At the PBE+D4 level, B1 BrNa (at 4 GPa) shows a volume of 23 Å³ per atom. In experiments on BrNa (Fm-3m) at ambient pressure, the volume is 26.65 Å³/atom (305 K, diffraction).